Eu2OSc2Sn2 in I4/mmm, no. 139 by r2SCAN meta-GGA -> energy above hull 0.0 meV/atom, cohesive energy 4.66 eV/atom, states at Fermi level 0.16 per eV per atom, unenhanced Sommerfeld coefficient 2.59 mJ/(mol K²), density 6.35 g/cm³, formation energy with spin-orbit coupling -1.557 eV/atom
cubic BAs in F-43m by DFT (PBEsol) -> mean linear thermal expansion coefficient at 300 K 3.974 10⁻⁶/K, mean Grüneisen parameter at 300 K 0.805, heat capacity at constant pressure at 300 K 34.38 J/(mol K), entropy at 298.15 K 31.54 J/(mol K); vs measured: linear thermal expansion coefficient 3.85 10⁻⁶/K (zinc blende, 298 K, temperature-dependent X-ray diffraction), Grüneisen parameter 0.84 (300 K, from expansion and specific heat), heat capacity 32.382 J/(mol K) (298.15 K), standard entropy 31.5 J/(mol K) (298 K)
CoRu3 in Imm2, no. 44 by PBEsol+DMFT -> electronic heat capacity coefficient γ 15.592 mJ/(mol K²)
AsHf4Te5 in C2/m, no. 12 by r2SCAN+rVV10 -> energy above hull 40 meV/atom, cohesive energy 5.19 eV/atom, states at Fermi level 0.30 per eV per atom, unenhanced Sommerfeld coefficient 7.0 mJ/(mol K²), density 8.93 g/cm³, formation energy with spin-orbit coupling -0.952 eV/atom
ordered MgIn0.5Al0.5 in R-3m, no. 166 by r2SCAN meta-GGA -> energy above hull 94 meV/atom, cohesive energy 2.36 eV/atom, states at Fermi level 0.37 per eV per atom, unenhanced Sommerfeld coefficient 1.74 mJ/(mol K²), density 3.70 g/cm³
Ir6MnV in P-6m2, no. 187 by r2SCAN meta-GGA -> energy above hull 29 meV/atom, cohesive energy 6.71 eV/atom, states at Fermi level 0.62 per eV per atom, unenhanced Sommerfeld coefficient 11.76 mJ/(mol K²), density 18.89 g/cm³, formation energy with spin-orbit coupling -0.375 eV/atom
K5NaCe2(SO4)6 in C2/m by r2SCAN+U -> vibrational entropy (50 K) 80 J/(mol K), vibrational entropy (100 K) 262 J/(mol K), vibrational entropy (200 K) 570 J/(mol K), vibrational entropy (298 K) 806 J/(mol K), vibrational entropy (600 K) 1326 J/(mol K), vibrational entropy (1000 K) 1767 J/(mol K)
CrO8P2Tl in R-3, no. 148 by r2SCAN+U -> energy above hull 119 meV/atom, states at Fermi level 0.29 per eV per atom, unenhanced Sommerfeld coefficient 8.3 mJ/(mol K²), density 5.02 g/cm³, formation energy with spin-orbit coupling -2.032 eV/atom
Co2GaHf in P4/mmm, no. 123 by PBEsol+DMFT -> electronic heat capacity coefficient γ 10.624 mJ/(mol K²)
RuIrO4 in I41md, (110) surface, 4.5 Å film by PBEsol+DMFT -> electronic heat capacity coefficient γ 12.888 mJ/(mol K²)
CInNb2 MAX phase in P63/mmc, no. 194 by r2SCAN with the coupling to phonons -> Sommerfeld coefficient γ in r2SCAN 5.67 mJ/(mol K²); vs measured: Sommerfeld coefficient 12.6 mJ/(mol K²) (polycrystal, low-temperature heat capacity)
MgNi4Y in F-43m, no. 216 by PBEsol+DMFT -> electronic heat capacity coefficient γ 14.304 mJ/(mol K²)
TlPdTeO6 in P-31c by r2SCAN meta-GGA -> energy above hull 36 meV/atom, cohesive energy 3.63 eV/atom, states at Fermi level 0.39 per eV per atom, unenhanced Sommerfeld coefficient 8.37 mJ/(mol K²), density 7.52 g/cm³, formation energy with spin-orbit coupling -0.779 eV/atom
Co4MnMo in F-43m, no. 216 by r2SCAN meta-GGA -> energy above hull 130 meV/atom, cohesive energy 4.57 eV/atom, states at Fermi level 0.92 per eV per atom, unenhanced Sommerfeld coefficient 13.02 mJ/(mol K²), density 8.88 g/cm³
YbPd2Si in Pnma by r2SCAN meta-GGA -> energy above hull 0.0 meV/atom, cohesive energy 4.65 eV/atom, states at Fermi level 1.39 per eV per atom, unenhanced Sommerfeld coefficient 13.12 mJ/(mol K²), density 9.90 g/cm³, formation energy with spin-orbit coupling -0.939 eV/atom
Ag5Al4Ba2Ge in Amm2, no. 38 by r2SCAN meta-GGA -> energy above hull 13 meV/atom, cohesive energy 3.37 eV/atom, states at Fermi level 0.29 per eV per atom, unenhanced Sommerfeld coefficient 8.3 mJ/(mol K²), density 6.20 g/cm³
ordered Hf0.25Ti0.75 in P63/mmc, no. 194 by r2SCAN meta-GGA -> energy above hull 44 meV/atom, cohesive energy 5.07 eV/atom, states at Fermi level 0.88 per eV per atom, unenhanced Sommerfeld coefficient 2.07 mJ/(mol K²), density 7.19 g/cm³, formation energy with spin-orbit coupling 0.027 eV/atom
Cu3Zr5 in P4/mmm, no. 123 by r2SCAN meta-GGA -> energy above hull 21 meV/atom, cohesive energy 5.13 eV/atom, states at Fermi level 0.60 per eV per atom, unenhanced Sommerfeld coefficient 11.36 mJ/(mol K²), density 7.13 g/cm³
FrKTe4 in P4/mmm, no. 123 by r2SCAN+rVV10 -> energy above hull 65 meV/atom, states at Fermi level 0.27 per eV per atom, unenhanced Sommerfeld coefficient 3.84 mJ/(mol K²), density 5.30 g/cm³, formation energy with spin-orbit coupling -0.666 eV/atom
AgMg3Pd2Y3 in P-62m, no. 189 by r2SCAN meta-GGA -> energy above hull 4 meV/atom, cohesive energy 3.72 eV/atom, states at Fermi level 0.80 per eV per atom, unenhanced Sommerfeld coefficient 16.92 mJ/(mol K²), density 5.49 g/cm³
ordered Ba0.25Ca0.75Al2 in P3m1, no. 156 by r2SCAN meta-GGA -> energy above hull 59 meV/atom, cohesive energy 3.37 eV/atom, states at Fermi level 0.46 per eV per atom, unenhanced Sommerfeld coefficient 3.27 mJ/(mol K²), density 2.92 g/cm³
Fe2Mn3Si3 in P63/mcm, no. 193 by r2SCAN meta-GGA -> vibrational entropy (50 K) 7.2 J/(mol K), vibrational entropy (100 K) 40.8 J/(mol K), vibrational entropy (200 K) 122.4 J/(mol K), vibrational entropy (298 K) 188.0 J/(mol K), vibrational entropy (600 K) 316.8 J/(mol K), vibrational entropy (1000 K) 416.8 J/(mol K)
CoFeMg in Imma, no. 74 by r2SCAN meta-GGA -> energy above hull 192 meV/atom, cohesive energy 3.65 eV/atom, states at Fermi level 0.54 per eV per atom, unenhanced Sommerfeld coefficient 3.84 mJ/(mol K²), density 5.54 g/cm³
Ti3Nb2Ir in Cmmm by r2SCAN meta-GGA -> energy above hull 49 meV/atom, cohesive energy 6.03 eV/atom, states at Fermi level 1.03 per eV per atom, unenhanced Sommerfeld coefficient 14.52 mJ/(mol K²), density 8.83 g/cm³, formation energy with spin-orbit coupling -0.361 eV/atom
S8Ta4Ti in P63/mmc, no. 194 by r2SCAN meta-GGA -> energy above hull 0.0 meV/atom, cohesive energy 6.00 eV/atom, states at Fermi level 0.33 per eV per atom, unenhanced Sommerfeld coefficient 10.0 mJ/(mol K²), density 7.17 g/cm³, formation energy with spin-orbit coupling -1.370 eV/atom
Fe3IrY2 in P63/mmc, no. 194 by r2SCAN meta-GGA -> energy above hull 99 meV/atom, cohesive energy 5.18 eV/atom, states at Fermi level 0.55 per eV per atom, unenhanced Sommerfeld coefficient 7.80 mJ/(mol K²), density 8.66 g/cm³, formation energy with spin-orbit coupling -0.286 eV/atom
S3Sc2 in C2/c, no. 15 by PET-OMAD-S (machine-learned potential) -> lowest optical phonon at the zone centre (negative if imaginary) 112.0 cm⁻¹, mean linear thermal expansion coefficient at 300 K 12.85 10⁻⁶/K, mean Grüneisen parameter at 300 K 1.259, heat capacity at constant pressure at 300 K 113.95 J/(mol K), entropy at 298.15 K 131.30 J/(mol K); vs measured: S3Sc2 (Fddd): standard entropy 29.5 cal/(mol K) (298 K)
Ti3CdC2 in P63/mmc, element: Cd, at: M by r2SCAN, harmonic -> ratio of the lowest phonon gap's upper edge to its lower (1 if there is no gap) by r2SCAN 1.41, zero-point energy by r2SCAN 66.3 meV per atom, vibrational entropy at 298 K by r2SCAN 118.8 J/(mol K), lowest phonon at M (negative if imaginary) by r2SCAN 77 cm⁻¹, mean frequency of Cd's vibrations by r2SCAN 96 cm⁻¹, mean force constant of Cd by r2SCAN 66 N/m
Mg2CuGa8 in P4/mmm by r2SCAN meta-GGA -> energy above hull 82 meV/atom, cohesive energy 2.76 eV/atom, states at Fermi level 0.35 per eV per atom, unenhanced Sommerfeld coefficient 9.0 mJ/(mol K²), density 5.84 g/cm³
scheelite LuO4V by DFT (PBEsol) -> mean linear thermal expansion coefficient at 300 K 6.295 10⁻⁶/K, mean Grüneisen parameter at 300 K 1.106, heat capacity at constant pressure at 300 K 112.38 J/(mol K), entropy at 298.15 K 115.26 J/(mol K); vs measured: LuO4V (zircon, I41/amd): linear thermal expansion coefficient 6.34 10⁻⁶/K (298 to 1273 K, average over axes, high-temperature XRD)
Ag2Au6Sn in C2/m by r2SCAN meta-GGA -> energy above hull 54 meV/atom, cohesive energy 3.31 eV/atom, states at Fermi level 0.23 per eV per atom, unenhanced Sommerfeld coefficient 4.95 mJ/(mol K²), density 15.29 g/cm³, formation energy with spin-orbit coupling -0.016 eV/atom
MgCr2Se4 in Fd-3m by r2SCAN meta-GGA -> isochoric heat capacity (50 K) 40.6 J/(mol K), isochoric heat capacity (100 K) 99.4 J/(mol K), isochoric heat capacity (200 K) 147.7 J/(mol K), isochoric heat capacity (298 K) 161.7 J/(mol K), isochoric heat capacity (600 K) 171.5 J/(mol K), isochoric heat capacity (1000 K) 173.6 J/(mol K)